{"compound": "W3Ru", "space_group": "Immm", "system": "on the lattice of V3Ru", "method": "PBEsol", "lowest Γ-point phonon frequency excluding acoustic modes (imaginary reported as negative) [cm-1]": 116.3}
{"compound": "In1 Lu1 Mg2 Y2", "space_group": "P-3m1", "method": "r2SCAN", "lowest Γ-point phonon frequency excluding acoustic modes (imaginary reported as negative) [cm-1]": 76.33}
{"compound": "chalcopyrite silver aluminum telluride", "system": "(110)-plane biaxial strain: -1.6%", "method": "PBEsol", "lowest Γ-point phonon frequency excluding acoustic modes (imaginary reported as negative) [cm-1]": 28.40}
{"compound": "Co1 Fe1 Si1 W1", "space_group": "F-43m", "system": "lattice fixed to that of NbFeCoSi", "method": "PET-OMat-S (machine-learned potential)", "lowest Γ-point phonon frequency excluding acoustic modes (imaginary reported as negative) [cm-1]": 143.6}
{"compound": "Al1 C1 Mo2", "space_group": "P63/mmc", "system": "lattice fixed to that of Ta2AlC", "method": "HSE06", "lowest Γ-point phonon frequency excluding acoustic modes (imaginary reported as negative) [cm-1]": 64.55}
{"compound": "Co3PtN", "space_group": "Pm-3m", "method": "BEEF-vdW", "lowest Γ-point phonon frequency excluding acoustic modes (imaginary reported as negative) [cm-1]": 109.3}
{"compound": "strontium orthosilicate (Sr2SiO4)", "space_group": "Fddd", "method": "r2SCAN+D4", "lowest Γ-point phonon frequency excluding acoustic modes (imaginary reported as negative) [cm-1]": 65.67, "⟨ε∞⟩": 2.913, "long-wavelength refractive index n∞ averaged over polarisation directions": 1.707, "expt.": "Sr2SiO4 (P21/c): refractive index = 1.7275 (at 589 nm, least principal value, immersion)"}
{"compound": "YCo3B2", "space_group": "P6/mmm", "method": "HSEsol", "lowest Γ-point phonon frequency excluding acoustic modes (imaginary reported as negative) [cm-1]": 174.5}